Computed values

1. InTaF6 (Fm-3m): r2SCAN formation energy -3.10 eV per atom
2. ScRh3B2 (P-62m): r2SCAN magnetic moment 0.00 μB per atom
3. AsIO2F4 (C2), element: I: r2SCAN+D4 with spin-orbit coupling field gradient Vzz at I -189.78 10²¹ V/m², asymmetry η of the gradient at I 0.24, quadrupole coupling of ¹²⁷I 3157.2 MHz, frequency of ¹²⁷I's highest NQR line 936.9 MHz
4. YHS (P-6m2), temperature: 300, bands: hse06, carriers: holes, doping: 19: perturbation theory (r2SCAN) electronic permittivity, as AMSET was given it 7.0
5. chalcopyrite AgInSe2 (I-42d): HSEsol theoretical least direct gap 0.85 eV, density 5.82 g/cm³, energy above competing phases -47 meV/atom; vs lab value: band gap 1.2 eV, density 5.82 g/cm³ (chalcopyrite, 298 K)
6. Li2ZnGeTe4 (I-4): r2SCAN+rVV10, harmonic top of the phonon spectrum by r2SCAN 358 cm⁻¹, most imaginary phonon (negative, or 0 if there is none) by r2SCAN 0 cm⁻¹, lowest optical phonon at Γ (negative if imaginary) by r2SCAN 43 cm⁻¹, mean frequency of Ge's vibrations by r2SCAN 183 cm⁻¹, root-mean-square displacement of Ge along one axis at 0 K by r2SCAN 0.0445 Å, mean force constant of Ge by r2SCAN 169 N/m
7. Tm5Pd2Tl (Cmcm): r2SCAN density 10.68 g/cm³, energy above competing phases 76 meV/atom, states at Fermi level 0.99 per eV per atom
8. LiEuAs (P-6m2): r2SCAN+rVV10 bulk modulus 47 GPa
9. In2AgAu5O4 (Pm): PW91 density of states within about 0.4 eV of the Fermi level 0.181 states/eV per atom
10. NiCuSn2 (P63/mmc): phonons alone in r2SCAN, at 300 K mean free path of electrons at 300 K in r2SCAN 17.7 nm
11. Ca2Ti3O8 (P2/m): r2SCAN, of the electrons alone, at long wavelengths refractive index 2.074, birefringence 0.297
12. KInSe2 (I4/mcm): PET-OMAD-S (machine-learned potential) lowest optical phonon at the zone centre (negative if imaginary) 62.32 cm⁻¹, mean lattice thermal conductivity at 300 K 1.651 W/(m K), lattice thermal conductivity across the c axis at 300 K 0.828 W/(m K), lattice thermal conductivity along the c axis at 300 K 3.298 W/(m K), mean lattice thermal conductivity at 300 K with a single isotope of each element 1.667 W/(m K)
13. YPtP (P-6m2): HSE06 theoretical band gap 0.00 eV
14. ZnIr2Te4 (Fd-3m): HSE06 theoretical band gap 1.04 eV
15. InAlTe3 (P61): r2SCAN density 5.02 g/cm³, energy above competing phases 16 meV/atom, cohesive energy 3.05 eV/atom
16. Cu2PdH2 (I4/mmm), at the lattice parameters of Li2PdH2: r2SCAN density of states within about 0.2 eV of the Fermi level 0.207 states/eV per atom
17. beta-BaCu2S2: r2SCAN volume 19.1 Å³ per atom; vs lab value: BaCu2S2 (Pnma): volume 19.67 Å³/atom (diffraction)
18. Zr5CdP4 (P-3m1): r2SCAN, for the best-conducting or the mean polarisation energy of the lowest plasmon for the best-conducting or the mean polarisation 18.15 eV
19. LiLa2Mg3 (P63/mmc): PBEsol with the coupling to phonons Sommerfeld coefficient γ 32.43 mJ/(mol K²)
20. Li2BeTeBr2 (R3m): r2SCAN magnetic moment 0.00 μB per atom
21. lanthanum hexaboride (Pm-3m), 2.5 GPa: PBEsol volume 9.9 Å³ per atom; vs lab value: LaB6 (Pm-3m) at ambient pressure: volume 10.26 Å³/atom (diffraction)
22. SiGe3O8 (Immm): PBE (remark: doubtful: it includes the strain energy of another functional's geometry) formation energy -1.82 eV per atom
23. MoOsB4 (Pmma): r2SCAN formation energy -0.38 eV per atom
24. Na3Cr4F12 (R-3): r2SCAN+U+rVV10 density 3.43 g/cm³, energy above competing phases 54 meV/atom
25. geversite (platinum diantimonide): r2SCAN+rVV10 density 10.71 g/cm³, energy above competing phases -199 meV/atom, cohesive energy 4.43 eV/atom, states at Fermi level 0.039 per eV per atom; vs lab value: density 10.964 g/cm³ (300 K)
26. Ba2AgS2I2 (I4/mmm): r2SCAN phonon-limited resistivity at 300 K along the best direction in r2SCAN 31.48 μΩ cm
27. ErGaO3 (Cmcm): r2SCAN density 8.95 g/cm³, energy above competing phases 87 meV/atom
28. LiSrTl2 (Fm-3m): r2SCAN density 7.55 g/cm³, energy above competing phases 59 meV/atom, cohesive energy 2.23 eV/atom, states at Fermi level 0.39 per eV per atom
29. fcc titanium, neutral H interstitial defect, 36-site supercell: r2SCAN density of states within about 0.4 eV of the Fermi level 1.503 states/eV per atom
30. CaGaSiH (P3m1), +3% biaxial strain parallel to (0001), zero out-of-plane strain: r2SCAN theoretical band gap 0.43 eV
31. Li-doped SnO (10^19.15 cm⁻³) grown at 540 °C with an anion share of 1: VASP (PBEsol) log10 of the holes per cm³ 19.43, acceptor level 0.0606 eV, supersaturation -0.0703 eV
32. CuAu-I ordered InGaAs2 (P-4m2): HSE03 theoretical smallest direct gap 0.541 eV; vs lab value: Ga0.5In0.5As (alloy, F-43m): band gap 0.72 eV (polycrystal, 300 K, direct, n = 5e16 to 2.5e18 cm-3, photoconductivity)